DFT results

Calculations on Ca2CoPdN in P4/mmm with r2SCAN meta-GGA yield an unsigned quadrupole coupling constant (QCC) of Co of 3.14 MHz, a position of the highest-frequency peak in the cobalt NQR spectrum of 0.671 MHz, an EFG V_zz (N) of -2.29 ×10²¹ V/m², an asymmetry parameter η of the N EFG tensor of 0.01, an unsigned quadrupole coupling constant (QCC) of N of 1.13 MHz and a position of the highest-frequency peak in the nitrogen NQR spectrum of 0.851 MHz. Calculations on Y2Ag2Se3S in Cm with r2SCAN meta-GGA (remark: signs depend on the cell's orientation) yield a piezoelectric strain tensor component d31 of 4.4 pC/N, a piezoelectric strain tensor component d32 of -4.7 pC/N, a piezoelectric strain tensor component d33 of -0.2 pC/N and a piezoelectric strain tensor component d35 of -0.5 pC/N. Calculations on Mg3Nb4O12F2 in C2/c with r2SCAN meta-GGA yield an E_form of -3.10 eV/atom. With r2SCAN meta-GGA, we obtain for Mg4RhPtIn2 in P-6m2 an interband part of Im ε(ω) at a photon energy of 3 eV of 9.1 and an interband part of Im ε(ω) at a photon energy of 5 eV of 5.5. In the lab, Co2MnSi (Fm-3m) shows a formation enthalpy of -169.6 kJ/mol (powder, 298 K, high-temperature direct synthesis calorimetry). With GGA-PBEsol, we obtain for Heusler Co2MnSi an E_form of -0.49 eV/atom. With r2SCAN meta-GGA, we obtain for Ba4CaMg3 in Pmmm a stiffness coefficient c11 of 21.3 GPa, a stiffness coefficient c12 of 11.8 GPa, a stiffness coefficient c13 of 11.9 GPa, a stiffness coefficient c22 of 30.9 GPa, a stiffness coefficient c23 of 0.8 GPa and a stiffness coefficient c33 of 31.5 GPa. With r2SCAN meta-GGA, we obtain for CoNi2CuN in P4/mmm an energy width ΔE of the hyperbolic window of 0.00 eV and a mean ε2 over 800–2500 nm (interband only, no Drude term) of 35. With r2SCAN meta-GGA, we obtain for Pd7ZnP2 in I4/mmm an E_form of -0.50 eV/atom.